formula & symmetry & system & theory & remark & surface ionization energy [eV] & measured \\
\hline
MnInGaF6 & P312 & (2-1-14) surface, ending in 2 F (out of MnInGaF4) over F, MnInGaF2 (out of MnInGaF4) and F, from the bulk band edges & HSE06 & - & 6.9 & - \\
BiCoSeO6(10-10) & P-31c, no. 163 & terminated by half a layer of Bi2O4, with CoSe beneath, from the bulk band edges & r²SCAN+U & - & 6.6 & - \\
K2AuSb(310) & Cmcm, no. 63 & terminated by half a layer of K, with Sb, half a layer of K and 2 Au beneath, from the bulk band edges & r²SCAN+rVV10 & - & 2.2 & - \\
In5As3S3 & Pmm2 & (110) surface, ending in half a plane of In over S, from the bulk band edges & HSE06 & - & 5.7 & - \\
SrSnO3(101) & Imma, no. 74 & Sr2O2-terminated, with O beneath, from the bulk band edges & HSE06 & - & 5.2 & SrSnO3 (Pnma): surface ionisation energy 7.923 eV (film, 11 nm, in situ UPS) \\
HgZn3Se4 & Pmn21 & (100) surface, ending in Se over 2 Zn, from the bulk band edges & r²SCAN+rVV10 & - & 5.8 & - \\
RbGeSbBr6(11-20) & P312, no. 149 & thickness t = 10.8 Å & GGA-PBEsol & - & 6.3 & - \\
antifluorite Rb2Se(111) & - & Rb-terminated, with Se beneath, from the bulk band edges & HSE06 & - & 3.6 & - \\
Gd3Y13O24(110) & C2, no. 5 & O-terminated, with GdO beneath, from the bulk band edges & r²SCAN & - & 5.1 & - \\
BaNdInO4 & P21/c & (001) surface, ending in O over In, from the bulk band edges & HSE06 & 4f levels left out & 6.0 & - \\
BaZn2O3(010) & Immm, no. 71 & BaZn2O3-terminated, with BaZn2O3 beneath, from the bulk band edges & r²SCAN & - & 4.5 & - \\
Ba2Zn2O2TeSe(10-10) & P3m1, no. 156 & terminated by half a layer of Zn2O2, with BaTe beneath, from the bulk band edges & HSE06 & - & 4.6 & - \\
MgZn2O3(010) & Cc, no. 9 & Zn2O2-terminated, with MgZnO2 beneath, from the bulk band edges & r²SCAN & - & 6.5 & - \\
cubic Pb2MgTeO6(110) & - & terminated by 2 O, with Pb2MgTeO2 beneath, from the bulk band edges & r²SCAN & - & 6.5 & - \\
scheelite-type LiScF4(001) & - & thickness t = 7.5 Å & r²SCAN+rVV10 & - & 9.7 & - \\
BaYFe2O5 & P4/mmm & (103) surface, ending in 0.5 O (out of YO) over O, Ba and Fe, from the bulk band edges & HSE06 & - & 3.5 & - \\